Calculated properties

Crystal; Symmetry; System; experiment; Theory; Result
rock-salt SnSe; Fm-3m; -; "SnSe (Pnma): standard entropy 86.2 J/(mol K) (298 K); SnSe (α, Pnma): heat capacity 51.91 J/(mol K) (298.15 K)"; PET-OMAD-S (machine-learned potential); "mean linear thermal expansion coefficient at 300 K 22.61 10⁻⁶/K; mean Grüneisen parameter at 300 K 2.384; heat capacity at constant pressure at 300 K 51.44 J/(mol K); entropy at 298.15 K 96.68 J/(mol K)"
NaScSi2O6; C2/c; -; -; PET-OMAD, quasi-harmonic to first order, at constant pressure (on a structure that the potential relaxed and DFT didn't); heat capacity at constant pressure at 300 K by a learned potential 172 J/(mol K)
H3Ni4; I-42m; element: H; -; PBEsol, harmonic; "ratio of the lowest phonon gap's upper edge to its lower (1 if there is no gap) by PBEsol 3.25; zero-point energy by PBEsol 118.2 meV per atom; vibrational entropy at 298 K by PBEsol 137.2 J/(mol K); harmonic heat capacity at 298 K by PBEsol 100.8 J/(mol K); mean frequency of H's vibrations by PBEsol 1252 cm⁻¹; root-mean-square displacement of H along one axis at 298 K by PBEsol 0.151 Å"
NaSe2Y; R-3m; -; -; PET-OMAD-S (machine-learned potential); entropy at 298.15 K 151.36 J/(mol K)
gray tin (tin) (Sn); -; -; heat capacity 26 J/(mol K) (grey, 298 K), standard entropy 44.14 J/(mol K) (grey, 298 K); PET-OMAD-S (machine-learned potential); "heat capacity at constant pressure at 300 K 24.20 J/(mol K); entropy at 298.15 K 45.30 J/(mol K)"
gallium arsenide (GaAs); -; -; linear thermal expansion coefficient 5.75 10⁻⁶/K (zincblende, 300 K), Grüneisen parameter 0.72 (298 K), heat capacity 50.6 J/(mol K) (zincblende, 300 K), standard entropy 64.2 J/(mol K) (298 K); GGA-PBEsol; "mean linear thermal expansion coefficient at 300 K 6.126 10⁻⁶/K; mean Grüneisen parameter at 300 K 0.751; heat capacity at constant pressure at 300 K 46.70 J/(mol K); entropy at 298.15 K 66.00 J/(mol K)"
lithium metatitanate (Li2TiO3); Imm2; -; Li2TiO3 (A): standard entropy 91.76 J/(mol K) (298 K); r²SCAN, harmonic; "ratio of the lowest phonon gap's upper edge to its lower (1 if there is no gap) by r2SCAN 1; zero-point energy by r2SCAN 74.2 meV per atom; vibrational entropy at 298 K by r2SCAN 87.6 J/(mol K)"
AsBaMg2Sb; C2/m; -; -; GGA-PBEsol; "mean linear thermal expansion coefficient at 300 K 13.12 10⁻⁶/K; mean Grüneisen parameter at 300 K 1.260; heat capacity at constant pressure at 300 K 120.25 J/(mol K); entropy at 298.15 K 184.70 J/(mol K)"
Be2N2OSi; I-4m2; -; -; r²SCAN, harmonic, at constant volume; harmonic heat capacity at 298 K by r2SCAN 75.6 J/(mol K)
B2K3O6Sc; Pnnm; -; -; a learned potential, quasi-harmonic to first order, at constant pressure, on a structure that the potential relaxed and DFT didn't; heat capacity at constant pressure at 300 K by a learned potential 212 J/(mol K)
baddeleyite-type hafnium oxide (HfO2); -; -; linear thermal expansion coefficient 6.5 10⁻⁶/K (monoclinic, 273 to 673 K), heat capacity 60.3 J/(mol K) (298.15 K, evaluated compilation), standard entropy 14.18 cal/(mol K) (monoclinic, 298 K); PET-OMAD-S (machine-learned potential); "lowest optical phonon at the zone centre (negative if imaginary) 118.5 cm⁻¹; mean linear thermal expansion coefficient at 300 K 3.881 10⁻⁶/K; mean Grüneisen parameter at 300 K 0.730; heat capacity at constant pressure at 300 K 57.24 J/(mol K); entropy at 298.15 K 56.37 J/(mol K)"
LiRuSnZr; F-43m; -; -; a learned potential, harmonic, on a structure that the potential relaxed and DFT didn't; "ratio of the lowest phonon gap's upper edge to its lower (1 if there is no gap) by a learned potential 1.96; zero-point energy by a learned potential 38.2 meV per atom; vibrational entropy at 298 K by a learned potential 120.4 J/(mol K)"